DFT results

r2SCAN+U predicts that Cs$_2$PuCl$_5$ [Pnma, orthorhombic] has a centroid of the occupied Cl 3p PDOS (E$_{VBM}$ = 0) of -2.63 eV.
DFT-r2SCAN gives La$_2$Ni$_4$SnAs$_3$ [P$\bar{4}$m2, tetragonal] an interband imaginary permittivity ε″ at 3 eV of 9.7 and an interband imaginary permittivity ε″ at 5 eV of 7.9.
r2SCAN+rVV10 predicts that MnInGaS$_4$ [R3m, rhombohedral] (remark: metallic, and in good metals electrons carry most of the heat) has a bulk modulus divided by modulus of rigidity of 2.31, a speed of sound (longitudinal) of 4.33 km/s, a shear wave velocity of 2.27 km/s, a mean acoustic wave velocity of 2.54 km/s, a Debye temperature T$_D$ of 271 K and a minimum lattice thermal conductivity of 0.64 W/(m K).
DFT-r2SCAN predicts that Fr$_3$(SO$_4$)$_2$ [C2/m, monoclinic] has a distance between the nearest sulfur and oxygen atoms of 1.47 angstrom and a distance between the nearest francium and oxygen atoms of 3.20 angstrom.
DFT-r2SCAN gives TaRhZn [P6$_3$/mmc, hexagonal] an interband imaginary permittivity ε″ at 3 eV of 19 and an interband imaginary permittivity ε″ at 5 eV of 9.5.
DFT-r2SCAN predicts that pyrite-type SnO$_2$ (under uniaxial strain of +1% in the [111] direction, other dimensions fixed) has a computed band gap of 1.47 eV. In experiments on unstrained SnO2 (rutile, P42/mnm), the band gap is 3.8 eV (powder, UV-vis-NIR diffuse reflectance).
DFT (LDA) gives Zr$_4$MoPd [P4/mmm, tetragonal] a D(E) averaged from about 0.2 eV below to about 0.2 eV above E$_F$ of 1.224 states/eV per atom.
DFT-HSE06 gives Cu2GeS3 [Imm2] (+1.2% uniaxial strain along [001]) an average volume per atom of 18.7 A^3/atom.
DFT-r2SCAN gives Y3Zn2In4 [C2/m] an average Bader volume of Y of 17.8 Å³, an average Bader volume of Zn of 21.2 Å³ and an average Bader volume of In of 28.7 Å³.
r2SCAN with HSE06 band edges gives a terbium vacancy defect ($\mathrm{Vac_{Tb}}$) in xenotime TbPO$_4$ a number of unpaired non-4f electrons (q = -2) of 1 and a number of unpaired non-4f electrons (q = -3) of 0.00.
DFT-HSE06 predicts that a sulfur atom occupying a fluorine lattice site ($\mathrm{S_{F}}$) in BaMgF$_4$ [Cmc2$_1$, orthorhombic] (Wyckoff position 4a (0, 0.08, 0.55)) (remark: further charges may be stable) has a (3+/+) transition level above the valence band of 2.82 eV, a (3+/+) transition level below the conduction band of 6.49 eV, a (+/0) donor level above the valence band of 3.22 eV, a (+/0) donor level below the conduction band of 6.10 eV, a (0/-) acceptor level above the valence band of 4.49 eV and a (0/-) acceptor level below the conduction band of 4.82 eV.
r2SCAN+rVV10 predicts that Ba2CrS3 [Pnma] has an average Bader charge of Ba of 1.45 e, an average Bader charge of Cr of 1.10 e and an average Bader charge of S of -1.34 e.